Computed values

- Li₂CdGeS₂Se₂ in #5: DFT-r2SCAN static k value 8.1
- Si₅O(PO₄)₆ in #148: DFT-r2SCAN static k value 5.2
- CaCoFeF₆ in #102: r²SCAN+U and HSE06 static k value 7.1
- La₂FeSbO₇ in #74: r²SCAN+U and HSE06 static k value 22.3
- BaYSe₂F in #123: DFT-r2SCAN static k value 26.5
- La₂Ti₂O₇ in #12: DFT-r2SCAN static k value 12.4 [expt.: La2Ti2O7 ((110) layered perovskite, P21): static permittivity = 47 (at microwave frequency)]
- Gd₃ScO₆ in #36: r²SCAN and HSE06 static k value 16.9
- ZnInAlS4 in I-4: DFT-r2SCAN static k value 8.3
- delafossite ScCuO₂ in #166, -2.4% axial strain in the [1-100] direction: DFT-PBEsol static k value 13.4
- rock-salt CoO in Fm-3m: DFT-HSE06 static k value 13.6 [expt.: static permittivity = 13 (distorted rocksalt, antiferromagnetic, single crystal, dielectric spectroscopy)]
- BaCu₃O₄ in #65: PBEsol+U static k value 12.2
- LiMg4Os2H13 in P63/mmc: DFT-r2SCAN static k value 15.5
- Co2P2O7 in P21/c: r²SCAN+U and HSE06 static k value 9.2
- AgV(SO₄)₂ in #148: r²SCAN+U and HSE06 static k value 14.0
- Cs2W3O9(TeO3) in P63: DFT (LDA) static k value 25.0
- Ni2Si(P2O7)2 in C2/c: r²SCAN+U and HSE06 static k value 5.6